Simulation summary

Formula; Symmetry; System; Method; Computed band-gap energy [eV]; observed
tetragonal V2Co2Zn (101); P4/mbm; 9.9 Å film; DFT-LDA; 0.00; -
rock-salt TiN; Fm-3m; -; GGA-PBEsol; 0.00; band gap 0 eV (rock-salt (B1), a metal, no gap)
monoclinic UW2Se6; Cm; -; HSE06+D3; 0.28; -
triclinic C20H17ClN2O4; P1; at 1.5 GPa; HSE06+D3(BJ); 3.98; -
orthorhombic AuCOCl; Cmcm; -; HSE06 hybrid DFT; 3.25; -
trigonal SbP2O6F2; P-3; -; r²SCAN+rVV10; 0.59; -
monoclinic BaInF5; P21/c; -; HSE06 hybrid DFT; 7.23; -
monoclinic Mn2P4O13; P21/c; -; HSE06 hybrid DFT; 3.39; -
Nb3MoSeS7; R3m; -; HSE06 hybrid DFT; 0.00; -
rhombohedral MgAl2SiO6; R3; -; HSE06 hybrid DFT; 7.96; -
LiAlSe2; I4/mcm; -; evGW@r²SCAN; 4.01; LiAlSe2 (Pna21): band gap 3.6 eV (powder, optical band gap)
orthorhombic RbCa2Au4; Immm; -; r2SCAN meta-GGA; 0.00; -